formula	symmetry	case	method	remark	result	observed
perovskite KNiF3	Pm-3m	-	BEEF-vdW	-	ΔEf -2.35 eV/atom	-
Al4ZnP4S	#160	-	rSCAN	doubtful: it includes the strain energy of another functional's geometry	ΔEf -0.81 eV/atom	-
C16 NiZr2	-	-	r2SCAN+D3	-	volume 18.0 A^3/atom	volume = 18.32 Å³/atom (diffraction)
MgY2Ni2 intermetallic	#71	at 1.5 GPa	rMS-RPBEl	-	volume 19.8 A^3/atom	-
MgPo2	#205	-	r2SCAN+rVV10	-	energy above hull (E_hull) 7 meV/atom; E_coh 2.72 eV/atom; mass density 7.65 g/cm3; ΔHf (incl. SOC) -0.407 eV/atom	-
PuBrCl	#156	-	HSE06 hybrid DFT	-	calculated spin-resolved band gap (one channel) 5.18 eV	-
strontium platinum lithium arsenide (Sr2Pt3LiAs4)	#115	on the lattice of Sr2Pt3LiSb4	HSE06 hybrid DFT	-	calculated energy gap 0.00 eV	-
ThMo2O8	I4/m	-	r2SCAN meta-GGA	-	magnetization M 0.00 μB/atom	-
strontium tantalum oxide (Sr2Ta2O7)	#12	at 300 K	r2SCAN meta-GGA	-	frequency at which the normalised accumulated lattice thermal conductivity for 100 nm crystallites reaches 50% 53 cm-1; frequency at which the normalised accumulated lattice thermal conductivity for 100 nm crystallites reaches 90% 273 cm-1	-
calcium beryllium arsenide (CaBe2As2)	#164	at 600 K	r2SCAN meta-GGA	-	κph ∥ a 13 W m⁻¹ K⁻¹; phonon thermal conductivity along b 13 W m⁻¹ K⁻¹; LTC along the c-axis 6.8 W m⁻¹ K⁻¹	-
silver aluminum sulfide (AgAlS2)	#156	-	r2SCAN meta-GGA	-	powder SHG coefficient 8.23 pm/V; maximum SHG coefficient d for parallel pump and harmonic polarizations 10.9 pm/V; Miller's delta 0.042 pm/V	-
SrBiBF10	#14	-	r2SCAN meta-GGA	-	elastic shear modulus 14.0 GPa; Young modulus 35.7 GPa; Poisson ratio 0.27; mass density 4.24 g/cm3; bulk modulus 25.5 GPa; AU 0.73	-
Ru3Hf3SiP2	#189	-	r2SCAN meta-GGA	-	avg. Bader charge (Hf) 1.71 e; avg. Bader charge (Ru) -0.77 e; avg. Bader charge (Si) 0.01 e; avg. Bader charge (P) -1.41 e	-
yttrium rhodium tin silicide (Y2RhSnSi)	#12	-	r2SCAN meta-GGA	-	mean atoms-in-molecules (AIM) basin volume for Y 16.5 Å^3; mean atoms-in-molecules (AIM) basin volume for Rh 22.7 Å^3; mean atoms-in-molecules (AIM) basin volume for Sn 34.5 Å^3; mean atoms-in-molecules (AIM) basin volume for Si 18.7 Å^3	-
In2TeN	#123	-	WC	doubtful: it includes the strain energy of another functional's geometry	alloy formation enthalpy from the Fm-3m parent compounds InTe and InN 781.5 meV/atom	-
L12 MnPt3	Pm-3m	-	r2SCAN meta-GGA	-	magnetisation μ0M 0.89 T; DOS spin polarization at EF 22 %	saturation magnetisation = 0.8 T (annealed, atomically ordered)